First-principles data

[r2SCAN+rVV10] KN3 [#12]: mean atomic volume = 16 Å³ per atom; vs measured: KN3 (I4/mcm): volume = 16.62 Å³/atom (diffraction)
[DFT (r2SCAN)] CdTl3 [#221]: crystallographic density Dx = 10.68 g/cm3, energy relative to competing phases = 62 meV per atom, cohesion energy = 1.76 eV atom⁻¹, D(EF) = 0.53 per eV per atom
[the learned potential PET-OMATPES (at r2SCAN's structures)] Hf3Ni3Sb4 [#220]: energy of formation ΔEf from a machine-learned interatomic potential = -0.586 eV atom⁻¹, energy in excess of the mixture or the other attempt from a machine-learned interatomic potential = 52 meV per atom, MLIP pressure at the DFT cell = -0.4 GPa
[DFT-PBEsol] orthorhombic PtSi: unit-cell parameter a = 5.572 Å, unit cell dimension b = 3.609 Å, c-axis lattice parameter = 5.922 Å, crystallographic density Dx = 12.45 g/cm3, mean NN distance = 2.422 Å; vs measured: a = 5.93 Å (oP8, on the paper's own axes), density = 12.4 g/cm³ (MnP type)